Q: What does r2SCAN+rVV10 give for PdGeS3 in Cmc21?
A: The electron mass within layers is 1.1 m_e, the electron density of states mass is 5.2 m_e, the effective density of conduction states at 300 K is 3e+20 per cm³, the distance to the next conduction band is 0.00 eV, the hole mass is 1.3 m_e and the hole mass within layers is 1.9 m_e.

Q: What does r2SCAN+rVV10 give for ZrS3 in P21/m?
A: The electron mass within layers is 0.58 m_e, the electron density of states mass is 1.3 m_e, the effective density of conduction states at 300 K is 3.7e+19 per cm³, the distance to the next conduction band is 0.40 eV, the hole mass is 0.99 m_e and the hole mass within layers is 0.73 m_e.
Experiment gives it a hole mass of 0.87 m_e (along b, nano-ARPES).